{"compound": "Ga3CuRh4La2", "space_group": "P-4m2", "method": "r2SCAN", "elastic constant (C11) [GPa]": 166, "elastic constant (C12) [GPa]": 90.0, "elastic constant (C13) [GPa]": 117, "elastic constant (C33) [GPa]": 160, "elastic constant (C44) [GPa]": 22.7, "elastic constant (C66) [GPa]": 36.5}
{"compound": "Pb2LiRbI6", "space_group": "R3", "method": "r2SCAN+rVV10", "band centre from the valence band top (filled shells, I 5p) [eV]": -1.49}
{"compound": "B2 CoGa", "space_group": "Pm-3m", "system": "-1% uniaxial strain along [001]", "method": "HSE06", "lowest optical phonon at the zone centre (negative if imaginary) [cm⁻¹]": 241.9}
{"compound": "NiFeSbAs", "space_group": "Pmn21", "method": "r2SCAN", "calculated band gap [eV]": 0.00}
{"compound": "In2PtRhLa", "space_group": "P4/nmm", "method": "r2SCAN", "states at the Fermi level [per eV per atom]": 0.55}
{"compound": "NbTe2(10-1)/Dy2O3(110)", "method": "r2SCAN+rVV10", "shortest distance across [Å]": 1.83, "interface dipole [eV]": 1.01}
{"compound": "FeGeF6", "space_group": "P-1", "method": "r2SCAN+U", "energy above hull [meV/atom]": 0.0, "density [g/cm³]": 4.12}
{"compound": "MgLa3", "space_group": "I4/mmm", "method": "r2SCAN", "width of hyperbolic range [eV]": 0.00, "mean interband ε2 from 800 to 2500 nm": 54}
{"compound": "Ni2RhTe6", "space_group": "P-31m", "method": "r2SCAN+rVV10", "absorption of a small sphere in water (400 to 700 nm) [μm²/μm³]": 17, "absorption of a small sphere in water (700 to 1350 nm) [μm²/μm³]": 4.5}
{"compound": "Gd2Zr2O7", "space_group": "Fd-3m", "method": "r2SCAN", "shear modulus [GPa]": 95, "Young's modulus [GPa]": 242, "observed": "shear modulus = 92 GPa (ultrasonic pulse-echo), Young's modulus = 236 GPa (ultrasonic pulse-echo)"}
{"compound": "AlAg2 (010)", "space_group": "Cm", "system": "film 4.4 angstroms in thickness", "method": "HSE06", "work function [eV]": 4.37}
{"compound": "K3Ca2BiO6", "space_group": "C2/m", "method": "r2SCAN shifted to the HSE06 gap", "refractive index at 589 nm (perpendicular to the ab plane)": 1.87, "refractive index at 589 nm (along a)": 1.95, "refractive index at 589 nm (along b)": 1.95}
{"compound": "AlPt2Fe3", "space_group": "P2/m", "method": "r2SCAN", "bulk modulus [GPa]": 190}
{"compound": "In2MgGeN4", "space_group": "I-42m", "system": "-1.5% biaxial strain parallel to (100)", "method": "r2SCAN", "lowest optical phonon at the zone centre (negative if imaginary) [cm⁻¹]": 143.6}
{"compound": "Cd3Te2S", "space_group": "P3m1", "method": "r2SCAN+SOC", "remark": "The undoped crystal's own electrons and holes change the coefficient by 10 μV/K or more up to 10¹⁸ per cm³ at 600 K and up to 10¹⁹ at 900 K, and the second set's often at heavier doping and lower temperature too. Those values, of which some even have their sign reversed, hang on the gap, and on giving electrons and holes the same relaxation time. r2SCAN usually makes a gap too narrow. HSE06 gives these bands a gap of 0.70 eV", "undoped Seebeck coefficient with scattering by density of states (300 K) [μV/K]": -555, "undoped Seebeck coefficient with scattering by density of states (600 K) [μV/K]": -300, "undoped Seebeck coefficient with scattering by density of states (900 K) [μV/K]": -213}
{"compound": "ZnHf2C", "space_group": "P63/mmc", "method": "r2SCAN", "lattice constant a [Å]": 3.256, "lattice constant c [Å]": 14.22}